DFT results

We ran r2SCAN meta-GGA on OsV2O6 [P-42_1m, tetragonal] and found that its volumetric mass density is 7.10 g cm⁻³, its energy of cohesion is 5.94 eV atom⁻¹ and its density of states at the Fermi level is 0.12 per eV per atom.
Experimentally, Si (Fd-3m) has a bulk modulus of 97.6 GPa (diamond cubic, single crystal, 300 K, picosecond acoustics phonon imaging in DAC). We ran GGA-PBE on diamond cubic Si [Fd-3m] and found that its B_0 is 89 GPa.
When CoAl2O4 (Fd-3m) is measured, the ordered moment is 1.9 μB (spinel, for Co, collinear, along [001]). When cobalt blue (CoAl2O4) is calculated with AM05, the maximum local spin moment is 2.501 Bohr magnetons.
When MoO3 [P63] (temperature: 1200) is calculated with PET-MAD, by classical dynamics at 300 K, the linear thermal expansion coefficient at room temperature from molecular dynamics with a universal interatomic potential is 7.1 ppm/°C.
In the lab, KNO3 (Pnma) shows a shear modulus of 7.17 GPa and a Young's modulus of 18.9 GPa. When KNO3 [R3m, rhombohedral] is calculated with r2SCAN+rVV10, the rigidity modulus is 10 GPa and the elastic modulus (E) is 25 GPa.
When InP doped to 10^18 cm⁻³ with magnesium, grown at 600 °C in 10^−4 bar of hydrogen with the anion chemical potential a fraction 0 of the way from the anion-poor to the anion-rich limit, and subsequently annealed at 600 °C is calculated with r2SCAN, the log₁₀ of the free-hole density n_h in cm⁻³ is 17.82, the acceptor level measured from the valence-band edge is 0.0331 eV, the common logarithm of the compensating charge per cubic centimetre is 16.97 and the dopant supersaturation is -0.0787 eV.
When Li2BaGeO4 [I-42m, tetragonal] (wavelength: 1064) is calculated with crystal optics for second-harmonic generation (r2SCAN's bands, shifted to HSE06's gap), the birefringence (λ = 1064 nm) is 0.018 and the short-wavelength phase-matching limit of the SHG output is 592 nm.
When Nd2Ti3O9 [C2/c, monoclinic] is calculated with r2SCAN meta-GGA, the volumetric mass density is 5.55 g cm⁻³.
We ran HSE06 hybrid DFT on Be4P2Te [I-4m2] and found that its heat of formation is -0.33 eV atom⁻¹.
We ran r2SCAN meta-GGA on KTaV2O8 [P-3m1, trigonal] (NM calculation) and found that its rigidity modulus is 26 GPa and its elastic modulus (E) is 65 GPa.
When Pd3Si [R-3c, rhombohedral] is calculated with GGA-PBEsol, the magnetic moment is 0.00 μ_B/atom.
We ran DFT-LDA on LiZn2AlTe4 [I-42m] and found that its heat of formation is -0.54 eV atom⁻¹.
When AgSbSe2 [C2/c] is calculated with r2SCAN meta-GGA, the effective mass of electrons is 0.62 m_e.
When CuGa6Sb7Te8Cl24 [P-1, triclinic] is calculated with r2SCAN+D4, the volumetric mass density is 3.79 g cm⁻³ and the energy relative to competing phases is -7 meV atom⁻¹.
When MgCdO2 [P4/mmm, tetragonal] is calculated with GGA-PBEsol (remark: doubtful), the average Grüneisen parameter at room temperature is 2.511.
When Ba3In2O5F2 [I4/mmm] is calculated with HSE06 hybrid DFT, the heat of formation is -2.58 eV atom⁻¹.
Experiment gives ZrC (Fm-3m) at ambient pressure a bulk modulus of 220 GPa (single crystal, 298 K). We ran PET-OMAD-S (machine-learned potential) on rock-salt ZrC [Fm-3m] (at 1.5 GPa) and found that its B_0 is 229 GPa.
We ran GGA-PBE on rock-salt ZrN and found that its near-Fermi-level density of states (DOS, window half-width ≈ 0.4 eV) is 0.320 states/eV per atom.
We ran r2SCAN+D4 on Cd3Se2Br2 [P-4m2] and found that its effective mass of electrons is 0.21 m_e.
When Ca2PdWO6 [P2_1/c, monoclinic] is calculated with r2SCAN meta-GGA, the volume per atom is 12.2 A^3/atom.
When Pb3Se2Br2 [R-3m, rhombohedral] is calculated with r2SCAN meta-GGA, the electron density-of-states effective mass is 0.35 m_e, the smallest principal value of the conduction-band effective mass tensor is 0.21 m_e, the m*_e along the heaviest axis is 1.28 m_e, the energy separation to the next conduction band at the CBM is 1.30 eV, the hole density-of-states effective mass is 0.49 m_e and the effective hole mass m_h* along the direction of smallest mass is 0.36 m_e.
We ran r2SCAN meta-GGA on a sheet of GeSe2 (remark: doubtful: the gap is so narrow that the bands may be inverted) and found that its direction-averaged hole mass m_h (harmonic mean) is 0.276 m_e.
As measured, Mn(OH)2 (P-3m1) has an ordered moment of 4.9 μB (trigonal, for Mn, 4.2 K). When pyrochroite Mn(OH)2 [P-3m1] is calculated with r2SCAN+U+rVV10, the maximum local magnetic moment is 4.29 Bohr magnetons, the magnetization is 0.00 T and the E(lowest non-FM order) − E(FM) is -2 meV per magnetic atom.
We ran r2SCAN meta-GGA on RbLuO2 [R-3m, rhombohedral] and found that its electron density-of-states effective mass is 1.28 m_e, its smallest principal value of the conduction-band effective mass tensor is 0.52 m_e, its m*_e along the heaviest axis is 0.66 m_e, its energy separation to the next conduction band at the CBM is 2.84 eV, its hole density-of-states effective mass is 3.88 m_e and its effective hole mass m_h* along the direction of smallest mass is 1.32 m_e.
Measurements on KFeO2 (Pbca) find a Néel temperature of 983 K. When KFeO2 [I-42d, tetragonal] is calculated with r2SCAN linear response, Monte Carlo, the Néel temperature from linear-response theory is 985 K.
When Lu2O2S [P-3m1, trigonal] (temperature: 300) is calculated with r2SCAN meta-GGA, the LTC in the direction of easiest heat flow at room temperature from the phonon Boltzmann equation at the r2SCAN level is 16.85 W/m-K, the κ_lat along the lowest-conductivity axis (T = 300 K, BTE, r²SCAN) is 10.72 W/m-K, the κ_ph anisotropy ratio (max/min, 300 K, r2SCAN-BTE) is 1.57, the isotope-pure κ_ph at room temperature, averaged over directions (BTE, r2SCAN) is 14.85 W/m-K, the average relative linewidth ⟨Γ/ω⟩ at room temperature from the r2SCAN phonon Boltzmann equation is 1.1 % and the r2SCAN BTE coherent share of κ_lat at room temperature is 1 %.
When Mn3Be2N [C2/m, monoclinic] is calculated with r2SCAN+rVV10, the heat of formation is -0.33 eV atom⁻¹.
We ran constrained RPA (on PBEsol's bands without spin) on Cu(NO3)2 [P2_1/c, monoclinic] and found that its on-site Coulomb repulsion U in the frontier d bands from constrained RPA is 3.6 eV, its cRPA U/W ratio of the frontier d bands is 3.02 and its ratio of the intersite electron-transfer energy cost to the hopping-induced orbital broadening is 3.17.
Experiment gives MnB (Pnma) a saturation moment per atom of 0.96 μB (extrapolated to 0 K). We ran r2SCAN meta-GGA on FeB-type MnB [Pnma, orthorhombic] and found that its maximum local magnetic moment is 2.15 Bohr magnetons, its magnetization is 1.46 T, its magnitude of the spin polarisation P at the Fermi energy is 28 % and its E(lowest non-FM order) − E(FM) is 113.9 meV per magnetic atom.
When L11 PtCu ((0001) in-plane biaxial strain of +2%) is calculated with PET-MAD-S 1.6 (machine-learned potential), the volume per atom is 13.9 A^3/atom.
We ran RPBE on D022 VAl3 ((001) in-plane biaxial strain of +3%) (remark: doubtful) and found that its near-Fermi-level density of states (DOS, window half-width ≈ 0.2 eV) is 0.220 states/eV per atom.
We ran DFT-LDA on HfTaNb2N4 [P2/m, monoclinic] and found that its volume per atom is 10.5 A^3/atom.